First-principles data

Crystal & Space group & measured & Functional & Isotropic shear modulus [GPa] & Isotropic Young's modulus [GPa] & Poisson's ratio (polycrystalline average) & C11 [GPa] & C12 [GPa] & C13 [GPa] \\
\hline
α-SnSe & Pnma & shear modulus 9.7 GPa (ultrasonic pulse echo), Young's modulus 39 GPa (α), Poisson's ratio 0.37 (ultrasonic pulse echo) & MS2 & 21.2 & 52.7 & 0.240 & 66.5 & 13.9 & 17.6 \\
C-type Y2O3 & - & shear modulus 65.9 GPa (ceramic, dynamic elastic sphere resonance), Young's modulus 173 GPa, Poisson's ratio 0.31 (ceramic), C11 233 GPa (cubic, single crystal, 298 K), C12 112.4 GPa (single crystal, 295 K, Brillouin spectroscopy) & BLYP & 62.5 & 162 & 0.295 & 203 & 95.8 & 95.8 \\
zincblende InSb & F-43m & shear modulus 22.1 GPa (isotropic average of measured elastic constants), Young's modulus 61.9 GPa (zincblende, isotropic polycrystal average), Poisson's ratio 0.27 (sphalerite), C11 66.69 GPa (300 K, ultrasound), C12 36.7 GPa (zincblende, 298 K) & BEEF-vdW & 18.3 & 46.4 & 0.269 & 49.8 & 25.4 & 25.4 \\
Ni2YB2C & I4/mmm & C11 284 GPa (single crystal, 300 K, ultrasonic time of flight), C12 145 GPa (300 K, time of flight), C13 125 GPa (300 K, ultrasound) & BLYP & 67.1 & 177 & 0.320 & 252 & 120 & 122 \\
cyanospinel K2ZnC4N4 & - & - & HSEsol & 4.67 & 12.9 & 0.384 & 26.9 & 14.4 & 14.4 \\
B2 NiTi & - & Young's modulus 83 GPa (austenite), Poisson's ratio 0.33 (austenite, typical value for wire), C11 180 GPa (B2), C12 150 GPa (B2); NiTi (phase not stated): shear modulus 27 GPa (parent (austenite) phase) & RPBE & 30.4 & 85.4 & 0.404 & 170 & 138 & 138 \\
GdB6 & Pm-3m & Young's modulus 209 GPa (polycrystal, 96.7% dense), C11 467 GPa (single crystal, 200 K, ultrasonic), C12 51 GPa (single crystal, 200 K, ultrasonic) & optB88-vdW & 98.4 & 247 & 0.256 & 461 & 23.2 & 23.2 \\